First-principles data

compound & space group & case & theory & remark & result & observed \\
\hline
monoclinic CaBi₂O₄ & C2/c, no. 15 & negative charge carriers (e⁻) & HSE06 & - & (S²σ/τ)_max at room temperature subject to abs(S) ≥ 100 μV/K 7.7 ×10¹⁰ W/(m K² s) & - \\
orthorhombic UTi(011) surface & Pmma, no. 51 & - & PBEsol & - & E_surf 2.48 J/m2 & - \\
monoclinic bismuth pyrotitanate (Bi₂Ti₂O₇) & C2/m, no. 12 & H interstitial, growth conditions most conducive to defect formation & r2SCAN with HSE06 band edges & - & defect formation energy at the valence band maximum (q = +1) -1.73 eV; defect formation energy at the valence band maximum (q = -1) 4.06 eV & - \\
monoclinic ordered Hg₀.₅Zn₀.₅Se₀.₅S₀.₅ & Cc, no. 9 & +2.4% axial strain along [010] at fixed cross-section & MACE-MPA-0 (machine-learned potential) & without LO-TO splitting & top zone-centre optical mode 257 cm^-1 & - \\
monoclinic C₁₄H₁₂CdN₆O₂S₂ & P2₁/c, no. 14 & - & r2SCAN+rVV10 & - & average Bader volume of Cd 15.5 Å³; average Bader volume of C 9.7 Å³; average Bader volume of O 17.8 Å³; average Bader volume of N 16.7 Å³; average Bader volume of H 4.8 Å³; average Bader volume of S 30.6 Å³ & - \\
monoclinic BaInSb & Cm, no. 8 & - & r2SCAN+rVV10 & - & average Bader volume of Ba 30.1 Å³; average Bader volume of In 30.6 Å³; average Bader volume of Sb 43.8 Å³ & - \\
monoclinic AuO & C2/c, no. 15 & negative charge carriers (e⁻) & r2SCAN + spin-orbit coupling & The undoped crystal's own electrons and holes change the coefficient by 10 μV/K or more up to 10²¹ per cm³ at 300 K, up to 10²¹ at 600 K and up to 10²¹ at 900 K, and the second set's often at heavier doping and lower temperature too. Those values hang on the overlap, and on giving electrons and holes the same relaxation time. r2SCAN can close a real gap. HSE06 gives these bands a gap of 0.08 eV & S (900 K, doping 1e+18 cm⁻³) -5 μV/K; S (900 K, doping 1e+19 cm⁻³) -6 μV/K; S (900 K, doping 1e+20 cm⁻³) -10 μV/K; S (900 K, doping 1e+21 cm⁻³) -47 μV/K & - \\
orthorhombic Ca₂OSe & Pmmn, no. 59 & - & HSE06 & - & theoretical electronic band gap 3.20 eV & - \\
triclinic C₁₃H₁₂N₄O₂S₂ & P1̄, no. 2 & - & r2SCAN+rVV10 & - & formation energy relative to the convex hull 303 meV atom⁻¹; cohesive energy Ec 4.87 eV/atom; mass density 1.63 g cm⁻³ & - \\
cubic BaRh₂ & Fd3̄m, no. 227 & - & r2SCAN & - & absorption cross section per unit volume of a small sphere in water from 400 to 700 nm 19 μm²/μm³; absorption cross section per unit volume of a small sphere in water from 700 to 1350 nm 5.9 μm²/μm³ & - \\
Nb10Si7 & P-31m & - & r2SCAN & - & D(EF) 0.55 per eV per atom & - \\
rhombohedral LiAuH₂ & R3̄m, no. 166 & uniaxially strained by +3% along [0001] & mBEEF & - & energy relative to the unstrained structure 1.468 meV atom⁻¹; uniaxial stress (+ tensile, − compressive) 2.546 GPa & - \\
rhombohedral LuInSe₂ & R3m, no. 160 & - & PET-OMat-S (machine-learned potential) & - & bulk modulus 38 GPa & - \\
orthorhombic ordered Sc₀.₅Al₀.₅N & Pmm2, no. 25 & - & PBEsol & - & formation energy from the elements -1.60 eV/atom & - \\
monoclinic ZnHfNbC & P2/m, no. 10 & same cell size and shape as MgHfNbC & MACE-MPA-0 (machine-learned potential) & - & bulk modulus 80 GPa & - \\
trigonal Sc₂O₂Se & P3̄m1, no. 164 & - & r2SCAN & - & theoretical smallest valence-to-conduction band gap at the same k-point 2.435 eV & - \\
β-vanadium(V) oxide & - & (001) in-plane biaxial strain of +2.4%, no out-of-plane cell relaxation & HSE06+D3(BJ) & - & theoretical electronic band gap 2.96 eV & unstrained V2O5 (Pmmn): optical gap 2.31 eV (powder, diffuse reflectance) \\
cubic Laves phase ZrZn₂ & - & - & rVV10 & - & spin magnetic moment of Zr 0.49 μ_B & - \\
tetragonal ordered Mg₀.₅Hg₀.₂₅Cd₀.₂₅S & I4̄2m, no. 121 & missing Hg atom & DD-RSH-CAM & further charges may be stable & transition level (4+/2+) above Ev 0.66 eV; transition level (4+/2+) below Ec 2.61 eV; transition level (2+/0) above Ev 1.37 eV; transition level (2+/0) below Ec 1.90 eV; transition level (0/2-) above Ev 1.67 eV; transition level (0/2-) below Ec 1.61 eV & - \\
orthorhombic YMnSi₂ & Cmcm, no. 63 & - & r2SCAN & - & Y-site Vzz -1.20 ×10²¹ V/m²; EFG asymmetry (Y) 0.43; Mn-site Vzz -0.32 ×10²¹ V/m²; EFG asymmetry (Mn) 0.87; absolute value of the nuclear quadrupole coupling constant of manganese 2.55 MHz; highest-frequency Mn NQR line 0.688 MHz & - \\
orthorhombic Ti₃NSe & Cmcm, no. 63 & - & r2SCAN & - & absorption cross section per unit volume of a small sphere in water from 400 to 700 nm 17 μm²/μm³; absorption cross section per unit volume of a small sphere in water from 700 to 1350 nm 4.8 μm²/μm³ & - \\
Cu2MgSnTe4 & I-42m & holes & HSE06 + spin-orbit coupling & - & S (600 K, doping 1e+18 cm⁻³) 543 μV/K; S (600 K, doping 1e+19 cm⁻³) 348 μV/K; S (600 K, doping 1e+20 cm⁻³) 168 μV/K; S (600 K, doping 1e+21 cm⁻³) 58 μV/K & - \\
VIrGe & F-43m & at 300 K & r2SCAN & - & upper cut-off frequency enclosing 50% of the integrated spectral thermal conductivity κ(ω) for 100 nm grains 97 cm^-1; upper cut-off frequency enclosing 90% of the integrated spectral thermal conductivity κ(ω) for 100 nm grains 203 cm^-1 & - \\
rock-salt gallium telluride & - & - & r2SCAN & - & unscreened Drude plasma energy 7.61 eV; lowest bulk plasmon energy 1.56 eV; interband absorption edge 1.38 eV; above-plasmon transparency window width 0.00 eV; solar-weighted absorptance of an optically thick sample 34 %; luminous transmittance of a 10 nm thick film 14 % & - \\